PET-OMAD-S (machine-learned potential) run on orthorhombic CuPd6Nb [#38], +2% equibiaxial strain in (010) finished: V/N = 14.8 Å³/atom
rSCAN run on palladosilicide (Pd2Si) finished: V/N = 14.1 Å³/atom [lab value: volume 13.94 Å³/atom (diffraction)]